Calculated properties

r²SCAN+rVV10 predicts that C18H18Cl2N2O2 in #2 has an elastic stiffness C44 of 5.0 GPa, an elastic stiffness C55 of 6.0 GPa, an elastic stiffness C66 of 6.9 GPa, an elastic stiffness C14 of 0.8 GPa, an elastic stiffness C15 of 0.7 GPa and an elastic stiffness C16 of 0.4 GPa.
r²SCAN with HSE06 band edges predicts that Ga vacancy in Ga7AlO12 in P-1 (site 2i at 0.09 0.09 0.7) has a zero-phonon line energy E_ZPL for capture of an electron by the defect with charge -2 of 2.07 eV, a lattice relaxation energy for electron capture by the -2 charge state of 1.25 eV, an average vibrational quantum for electron capture by a centre of charge -2 of 57 meV, a Huang–Rhys factor (lower bound) for electron capture in the -2 charge state of 22.1, a classical ΔE_b for nonradiative electron capture at charge -2 of 0.14 eV and an emission maximum assuming radiative electron capture by a center of charge -2 of 0.82 eV.
As measured, AlAs (F-43m) has a shear modulus of 42.4 GPa, a Young's modulus of 116 GPa, a density of 3.729 g/cm³ (300 K) and a bulk modulus of 74 GPa (X-ray diffraction in a diamond anvil cell). As measured, AlAs (zincblende, F-43m) has a Poisson's ratio of 0.3. r²SCAN predicts that wurtzite AlAs in P63mc has a modulus of rigidity (G) of 43.6 GPa, a modulus of elasticity in tension of 110 GPa, a Poisson's ratio of 0.26, a ρ of 3.70 g cm⁻³, a B of 75.8 GPa and a universal elastic anisotropy index of 0.21.
r²SCAN+rVV10 predicts that C17H19ClN2O3 in #5 has a C 2p PDOS per atom integrated over occupied states of 2.8, a VBM-referenced center of mass of the occupied C 2p partial DOS of -5.23 eV, a H 1s PDOS per atom integrated over occupied states of 0.6, a VBM-referenced center of mass of the occupied H 1s partial DOS of -6.12 eV, an O 2p PDOS per atom integrated over occupied states of 4.4 and a VBM-referenced center of mass of the occupied O 2p partial DOS of -4.32 eV.
r²SCAN predicts that Ga2Al2As2O9 in #55 (600 K) has a force from third-order IFCs as % of that from second-order IFCs at classical thermal displacements of 19.
r²SCAN+SOC predicts that neutral Lu_i in LuPt2Si2 in #129 (30-atom simulation cell) has an electronic density of states near the Fermi level (within about 0.4 eV) of 0.323 states/eV per atom.
r²SCAN predicts that Sr2MgPd4As3 in #115 has a N(E_F) of 0.47 per eV per atom.
r²SCAN gives MgMnSe2 in #166 a formation energy per atom of -1.2 eV per atom.
r²SCAN gives the (1 0 2) face of AgZn2AlSe4 in #121 a surface ionization potential (IP) of 5.9 eV.
r²SCAN+rVV10 gives MnHfSe4 in #10 (600 K) a force from third-order IFCs as % of that from second-order IFCs at classical thermal displacements of 27, a 4ph percentage of the scattering rate of heat-carrying modes of 13 and a percentage contribution of tunneling to thermal conductivity of 5.
r²SCAN gives TiTa3Nb3 in P21/m a L* (CIELAB colour) of 74, an a* of 4, a b* of -2 and a C* (CIELAB color) of 5.
DFT-LDA gives CoF2 (cobalt difluoride) in #136 a computed VBM–CBM gap of 0.0 eV.
r²SCAN predicts that CdHf2TeO8 in #65 has a Te 5p PDOS per atom integrated over occupied states of 1.2, a VBM-referenced center of mass of the occupied Te 5p partial DOS of -5.94 eV, an O 2p PDOS per atom integrated over occupied states of 5.0 and a VBM-referenced center of mass of the occupied O 2p partial DOS of -2.68 eV.
r²SCAN predicts that CaMg5S6 in #12 (600 K) has a force from third-order IFCs as % of that from second-order IFCs at classical thermal displacements of 25 and a 4ph percentage of the scattering rate of heat-carrying modes of 20.
DFT-LDA predicts that Mg3Y3RhAgCu in P-6 (remark: doubtful: it includes the strain energy of another functional's geometry) has a formation energy per atom of -0.4 eV per atom.
GFN1-xTB (tight binding) gives Ir7Cd in #225 (remark: without LO-TO splitting) a highest-frequency Γ mode without LO–TO splitting of 123 cm^-1.
r²SCAN+rVV10 predicts that a-SiO2-SrO-Na2O (molar ratio 61.5:26.8:11.7) (remark: a learned potential made the glass) has a mass density of 3.02 g cm⁻³.
r²SCAN predicts that CaZn6Al in #123 has a modulus of rigidity (G) of 22.6 GPa, a modulus of elasticity in tension of 60.8 GPa, a Poisson's ratio of 0.34, a ρ of 5.26 g cm⁻³, a B of 64.5 GPa and a universal elastic anisotropy index of 0.17.
r²SCAN predicts that ScHf2Fe4Si4 in #12 has a modulus of rigidity (G) of 101 GPa, a modulus of elasticity in tension of 247 GPa, a Poisson's ratio of 0.22, a ρ of 7.63 g cm⁻³, a B of 146 GPa and a universal elastic anisotropy index of 0.15.
r²SCAN predicts that Ag2HfS2Se in #12 (uniaxial strain ∥ [010]: +2%) (remark: doubtful) has an effective mass of electrons of 0.53 m_0.
r²SCANh gives AlB4N5 in #119 a computed lowest direct band-gap energy E_dir of 5.038 eV.
r²SCAN predicts that CrMn2FeN in #123 has an imaginary part of the interband dielectric function at 3 eV of 13 and an imaginary part of the interband dielectric function at 5 eV of 7.4.
r²SCAN predicts that SrNi2Pt in #166 has a plasma frequency ω_p of 3.60 eV, a root mean square (RMS) electron velocity on the Fermi surface of 3.86 ×10⁵ m/s, a ρλ of 15.9 ×10⁻¹⁶ Ω m², an ω_p,min of 1.95 eV, a ħω_p (max) of 4.19 eV and a ρ × λ (best axis) of 11.4 ×10⁻¹⁶ Ω m².
r²SCAN gives BaB5O7F3 in #36 (300 K) a median speed of the phonons responsible for heat conduction along the hardest heat-flow direction of 2.0 km/s and a median heat-carrier lifetime in the least thermally conductive direction of 1.4 ps.